First-principles data

| Crystal | Space group | Case | Theory | Remark | Result | measured |
|---|---|---|---|---|---|---|
| defect chalcopyrite cadmium thioaluminate | I-4 | -1.2% biaxial strain parallel to (110) | r²SCAN | doubtful | harmonic mean of the directional hole effective masses 1.437 m0 | - |
| BaHf3P4 | R-3m | - | GGA-PBE | - | formation energy -1.20 eV atom⁻¹ | - |
| rubidium orthoborate | P-1 | - | GGA-PBE | - | calculated density 3.35 g/cc; decomposition energy ΔE_d (compound minus competing phases) 8 meV per atom; cohesive energy 4.40 eV atom⁻¹ | - |
| Hf2Au | I4/mmm | - | r²SCAN | - | magnetization M 0.00 Bohr magnetons per atom | - |
| BaCdTe2 | I4/mcm | - | r2SCAN+rVV10 | - | formation energy -1.29 eV atom⁻¹ | - |
| NaLaBe4N4 | P4/mcc | - | r²SCAN | - | calculated band gap 2.60 eV | - |
| Na2Au | Pnma | - | r²SCAN | - | width of the energy window where the principal components of Re ε differ in sign 0.00 eV; chroma √(a*² + b*²) 29; CIE 1976 lightness (L*) 85; red–green coordinate a* -4; b* value 29; lowest principal plasma energy 3.80 eV | - |
| Si3GeO8 | Immm | - | PET-OMAD-S (machine-learned potential) | - | isotropic aggregate V_S 6.224 km s⁻¹; Debye temperature (elastic) 1015 K | - |
| Ca2SBr2 | R-3m | - | r2SCAN+rVV10 | - | formation energy -2.36 eV atom⁻¹ | - |
| layered lithium cobaltate | R-3m | - | r2SCAN+U | - | shear modulus 105 GPa; modulus of elasticity 260 GPa | shear modulus = 80 GPa (pulse-echo ultrasound), Young's modulus = 191 GPa (nanoindentation) |
| K2Li2TeS | Imma | - | DFT-LDA | - | VRH shear modulus G 15.06 GPa; E_Hill 38.04 GPa; Γ-point frequency of the computational cell's topmost phonon branch 394.0 cm⁻¹; alloy formation enthalpy from the P4/nmm parent compounds KLiTe and KLiS 31.21 meV per atom; Poisson's ratio (Hill) 0.263; longitudinal sound velocity v_l (polycrystalline) 4.013 km s⁻¹ | - |
| thiodithiazyl dichloride | P21 | - | r2SCAN+D4 | - | calculated density 2.05 g/cc; decomposition energy ΔE_d (compound minus competing phases) 335 meV per atom | - |